At the DFT-r2SCAN level, NdCrOS2 [C2/m] shows a mean atomic volume of 16.9 Å^3/atom. In experiments on it, the volume is 16.55 Å³/atom (diffraction). According to DFT-PBEsol, rhombohedral Be2 S3 Te2 Zn3 [R3m] has a hole effective mass (harmonic mean over directions) of 0.285 m₀. According to r2SCAN+rVV10, triclinic F1 Gd1 I8 O23 Sn1 [P1] has a computed E_gap of 3.13 eV. At the DFT-r2SCAN level, orthorhombic Co4 Cu9 Zr11 [Cmmm] shows a magnetisation μ0M of 0.11 T and a spin polarisation at the Fermi level of 4 %. According to DFT-r2SCAN, orthorhombic Ca1 Ir1 Mg1 Sn1 [Cmc2_1] has an EFG tensor eigenvalue Vzz for Ca of -3.73 ×10²¹ V/m², a η of the EFG at Ca of 0.92, an unsigned quadrupole coupling constant (QCC) of Ca of 3.68 MHz, a highest nuclear quadrupole resonance frequency of calcium of 0.716 MHz, an EFG tensor eigenvalue Vzz for Mg of 1.62 ×10²¹ V/m² and a η of the EFG at Mg of 0.05. According to r2SCAN+rVV10, rhombohedral Np3 Rb3 S8 Tl1 [R-3m] has a valence-band effective DOS at 300 K of 1.9e+20 cm^-3, a VB1–VB2 splitting in the spin channel of the VBM of 1.18 eV and an energy distance to the opposite-spin VBM of 0.29 eV. According to DFT-r2SCAN, orthorhombic Ga6 Mg2 Sr1 [Immm] has a number of electrons in occupied 4s states per Ga atom of 1.2, a normalized first moment of the occupied Ga 4s projected density of states about EF of -6.63 eV, a number of electrons in occupied 4p states per Ga atom of 2.6 and a normalized first moment of the occupied Ga 4p projected density of states about EF of -2.93 eV. At the DFT-r2SCAN level, MgP3O9 [Cc] shows an energy above the ground-state hull of 100 meV/atom, a cohesive energy (E_coh) of 5.16 eV per atom and a mass density of 2.63 g/cc. According to PBEsol on HSE06 bands + spin-orbit coupling, conduction electrons in stannite-type copper zinc germanium sulfide has a μ_drift (300 K) of 870 cm2/V·s, a weighted mobility μw at 300 K of 85 cm2/V·s, a diffusion constant at 300 K of 22 cm²/s, a momentum scattering time (300 K) of 110 fs, a percent of resistivity from LA and TA phonons (rounded to the nearest 5%) of 0.00 and a conductivity mass (300 K) of 0.23 m₀. According to r2SCAN+rVV10, monoclinic C8H12Cl2N6O4 [C2/c] has an energy spacing of the two uppermost valence bands of 0.00 eV. At the DFT-r2SCAN level, hexagonal Cu3 Mn2 Sb4 [P6_3/mmc] shows a ρλ along the worst axis of 24.3 ×10⁻¹⁶ Ω m² and a spin polarisation of the current of 46 %. At the DFT-HSE06 level, monoclinic Np1 O8 Pa1 Zn2 [C2/m] shows a computed smallest direct band-gap energy Eg,dir of 2.48 eV, a computed fundamental gap including spin–orbit effects of 2.19 eV and a computed minimum direct band gap with spin-orbit coupling of 2.19 eV. According to DFT-r2SCAN, cubic As1 Ni1 Sc1 [F-43m] has a bulk modulus K of 127 GPa. According to MACE-MPA-0 (machine-learned potential), cubic Cd1 Cl3 Na1 [Pm-3m] has a mean atomic volume of 28.5 Å^3/atom. According to r2SCAN+rVV10, Mg2Sn3Se8 [P2/c] has a mean atomic volume of 25.2 Å^3/atom. At the DFT-PBEsol level, VCo3Al2 [P4/mmm] (+2.4% uniaxial strain along [001]) shows a mean atomic volume of 11.5 Å^3/atom. At the DFT-r2SCAN level, orthorhombic Ce3 Ga1 Mg2 Pt3 [Amm2] shows a formation enthalpy of -0.97 eV per atom. At the r2SCAN+rVV10 shifted to the HSE06 gap level, monoclinic C9H7ClO2 [P2_1/c] shows a refractive index in the long-wavelength limit of 1.71, a high-frequency dielectric constant of 2.91, a refractive index at a wavelength of 589 nm of 1.73, a birefringence Δn at long wavelengths of 0.064, a birefringence value (Δn) at λ = 589 nm of 0.067 and an Abbe number Vd of 53. At the DFT-r2SCAN level, tetragonal Bi1 Hf2 In1 Ni2 [I-42d] (300 K) shows a lattice thermal conductivity along the a axis within a single 100 nm grain of 7.3 W/m·K, a lattice thermal conductivity along the b axis within a single 100 nm grain of 7.3 W/m·K and a c-axis lattice thermal conductivity of a single 100 nm grain of 6.3 W/m·K. According to DFT-PBEsol, Al4BSb5 [Imm2] (remark: doubtful) has a me* of 0.16 m₀. According to r2SCAN+rVV10 with HSE06 band edges, interstitial S in Bi4Se3S3 [Pmc21] (in the growth that favours it most) (remark: further charges may be stable) has a formation energy at the VBM for charge state 0 of 1.06 eV, a formation energy at the VBM for charge state -1 of 2.85 eV and a formation energy at the VBM for charge state -2 of 3.76 eV. According to r2SCAN+U, CaMoO3 [P21/c] has a formation enthalpy of -2.64 eV per atom. Measurements on CaMoO3 (Pnma) find a formation enthalpy of -296 kcal/mol (298 K). At the r2SCAN+rVV10 level, monoclinic As2 Bi3 La6 Te1 [C2/m] shows a ρλ along the worst axis of 59.0 ×10⁻¹⁶ Ω m². At the DFT-r2SCAN level, monoclinic As2 Ba2 Mn2 O1 [C2/m] shows an elastic constant C11 of 126 GPa, an elastic constant C12 of 22.2 GPa, an elastic constant C13 of 33.3 GPa, an elastic constant C22 of 108 GPa, an elastic constant C23 of 36.1 GPa and an elastic constant C33 of 77.2 GPa.